Computed values

1. Mg3Hg (space group P63/mmc): r²SCAN bulk modulus 50 GPa
2. LaGaO3 (space group I4/mcm): r²SCAN bulk modulus 192 GPa; vs measured: LaGaO3 (Pnma): bulk modulus 165 GPa (second-order Birch-Murnaghan fit to published V-P data)